Cs2SnGeBr6 [P21/m] by r2SCAN+rVV10 -> atomic volume 37.5 Å³/atom
Mo3ReS6Se2 [P3m1] by GFN1-xTB (tight binding) (remark: doubtful: it relaxed to a cell whose proportions differ from the given one's by over 8%) -> atomic volume 18.2 Å³/atom
Ge<sub>3</sub>Ni<sub>2</sub>Ta<sub>5</sub> [P4/mbm] by r2SCAN -> atomic volume 15.4 Å³/atom
OPaS [P4/nmm] by r2SCAN -> atomic volume 16.5 Å³/atom
ordered Al<sub>0.25</sub>Ga<sub>0.75</sub>Sb [P-43m] by LDA -> atomic volume 27.8 Å³/atom
NiAs-type VP [P63/mmc], no spin by r2SCAN -> atomic volume 13.3 Å³/atom [expt.: VP (P63/mmc): volume 13.62 Å³/atom (diffraction)]
α-Zr [P63/mmc], at 1.5 GPa by EAM (force field) -> atomic volume 23.1 Å³/atom [expt.: Zr (P63/mmc) at ambient pressure: volume 23.28 Å³/atom (diffraction)]
In<sub>3</sub>Pd<sub>2</sub> [P-3m1] by r2SCAN -> atomic volume 20.0 Å³/atom
AlB2-type YB2 [P6/mmm] by PBEsol -> atomic volume 11.8 Å³/atom [expt.: volume 11.98 Å³/atom (diffraction)]
AcIr [Cmcm], ISPIN = 1 by r2SCAN+rVV10 -> atomic volume 25.9 Å³/atom
B20 ReSi by PBE -> atomic volume 13.8 Å³/atom [expt.: volume 13.61 Å³/atom (diffraction)]
Se<sub>2</sub>TlY [R-3m] by r2SCAN+rVV10 -> atomic volume 28.6 Å³/atom
O<sub>5</sub>Tl<sub>4</sub>W [P-1] by HSE06 -> atomic volume 20.0 Å³/atom
cubic double perovskite AlO<sub>6</sub>SbSr<sub>2</sub>, under 20 GPa by PET-OMAD-S (machine-learned potential) -> atomic volume 10.7 Å³/atom
O<sub>2</sub>Si [Cc] by r2SCAN -> atomic volume 15.1 Å³/atom [expt.: volume 14.65 Å³/atom (diffraction)]
1H-CaAlSi [P-6m2] by r2SCAN -> atomic volume 22.3 Å³/atom